Calculated properties

Measurements on GeS2 (phase not stated) find a heat capacity of 15.702 cal/(mol K) (298 K).
Q: What does r2SCAN, harmonic, at constant volume give for tetragonal GeS2 (I-42d)?
A: The r²SCAN-calculated harmonic lattice heat capacity Cv at 298 K is 65.7 J/(mol K).

Experiment gives FeTe2 (Pnnm) at ambient pressure a standard entropy of 100.3 J/(mol K) (298 K). Experiment gives FeTe2 (ε, Pnnm) at ambient pressure a heat capacity of 17.621 cal/(mol K) (298 K).
Q: What does PET-OMAD-S (machine-learned potential) give for orthorhombic FeTe2 (at 4.5 GPa)?
A: The lowest zone-centre optic mode frequency (negative when imaginary) is 106.7 cm⁻¹, the mean linear thermal expansivity at 300 K is 8.212 ppm/K, the Grüneisen parameter at 300 K is 1.572, the constant-pressure heat capacity at 300 K is 70.41 J/(mol K) and the entropy at 298.15 K is 92.94 J/(mol K).

Task: estimate the r²SCAN result for Np6PuO12 (R-3).
Answer: convex hull distance ΔE_hull 8 meV/atom, cohesive energy per atom 6.89 eV/atom, N(EF) 0.63 per eV per atom, γ_band 28.3 mJ/(mol K²), D_calc 10.6 g/cc and formation energy per atom including spin-orbit coupling -3.516 eV/atom

Task: estimate the r²SCAN result for tetragonal Ti3IrGa2 (P4/mmm).
Answer: convex hull distance ΔE_hull 106 meV/atom, cohesive energy per atom 5.05 eV/atom, N(EF) 0.69 per eV per atom, γ_band 9.78 mJ/(mol K²), D_calc 8.55 g/cc and formation energy per atom including spin-orbit coupling -0.575 eV/atom

Task: estimate the PBEsol+DMFT result for trigonal Hf9TaNb2O3 (P-3m1).
Answer: Sommerfeld coefficient γ 21.38 mJ/(mol K²)

Q: What does PBEsol+DMFT give for trigonal Cr4Co2CAs (P-3m1)?
A: The Sommerfeld coefficient γ is 31.920 mJ/(mol K²).

Task: estimate the r²SCAN result for trigonal Ba3Rh2HfO9 (P-3m1).
Answer: convex hull distance ΔE_hull 39 meV/atom, cohesive energy per atom 5.68 eV/atom, N(EF) 0.53 per eV per atom, γ_band 18.9 mJ/(mol K²), D_calc 7.80 g/cc and formation energy per atom including spin-orbit coupling -2.424 eV/atom

Task: estimate the r²SCAN result for tetragonal SrPdAuGa2 (P4/nmm).
Answer: convex hull distance ΔE_hull 31 meV/atom, cohesive energy per atom 3.68 eV/atom, N(EF) 0.47 per eV per atom, γ_band 5.50 mJ/(mol K²), D_calc 8.51 g/cc and formation energy per atom including spin-orbit coupling -0.685 eV/atom

Task: estimate the r²SCAN result for MgRh3Si7 (R-3c).
Answer: convex hull distance ΔE_hull 41 meV/atom, cohesive energy per atom 5.09 eV/atom, N(EF) 0.24 per eV per atom, γ_band 6.3 mJ/(mol K²) and D_calc 5.46 g/cc

Task: estimate the a learned potential, quasi-harmonic to first order, at constant pressure, without any electrons' part, on a structure that the potential relaxed and DFT didn't result for ScZr5N6 (C2/m).
Answer: molar heat capacity Cp at 300 K using a machine-learning force field 233 J/(mol K)

Task: estimate the r2SCAN+rVV10 result for monoclinic BaSe2F10 (C2/c).
Answer: CV,m at 50 K 72 J/(mol K), CV,m at 100 K 143 J/(mol K), CV,m at 200 K 231 J/(mol K), CV,m at 298 K 272 J/(mol K), CV,m at 600 K 309 J/(mol K) and CV,m at 1000 K 318 J/(mol K)

Task: estimate the r2SCAN+U result for orthorhombic Mg14ZnNiO16 (Pmmm).
Answer: CV,m at 50 K 19 J/(mol K), CV,m at 100 K 144 J/(mol K), CV,m at 200 K 438 J/(mol K), CV,m at 298 K 595 J/(mol K), CV,m at 600 K 739 J/(mol K) and CV,m at 1000 K 774 J/(mol K)

Measurements on Nd2O3 (P-3m1) find a standard entropy of 158.6 J/(mol K) (298.15 K, evaluated compilation).
Q: What does r²SCAN give for Nd2O3 (Ia-3)?
A: The S_vib(50 K) is 9.0 J/(mol K), the S_vib(100 K) is 31.5 J/(mol K), the S_vib(200 K) is 79.0 J/(mol K), the S_vib(298 K) is 117.5 J/(mol K), the S_vib(600 K) is 196.5 J/(mol K) and the S_vib(1000 K) is 258.5 J/(mol K).

Task: estimate the r²SCAN result for orthorhombic LaPd2Si (Pnma).
Answer: convex hull distance ΔE_hull 17 meV/atom, cohesive energy per atom 5.14 eV/atom, N(EF) 0.39 per eV per atom, γ_band 3.72 mJ/(mol K²) and D_calc 8.21 g/cc

Q: What does r2SCAN+rVV10 give for rhombohedral La4Ir2Se (R-3m)?
A: The convex hull distance ΔE_hull is 27 meV/atom, the cohesive energy per atom is 6.10 eV/atom, the N(EF) is 0.31 per eV per atom, the γ_band is 5.18 mJ/(mol K²), the D_calc is 8.07 g/cc and the formation energy per atom including spin-orbit coupling is -1.099 eV/atom.

Task: estimate the r2SCAN+rVV10 result for monoclinic Ba5BiAt5 (C2/m).
Answer: convex hull distance ΔE_hull 23 meV/atom, N(EF) 0.47 per eV per atom, γ_band 12.2 mJ/(mol K²), D_calc 6.08 g/cc and formation energy per atom including spin-orbit coupling -1.414 eV/atom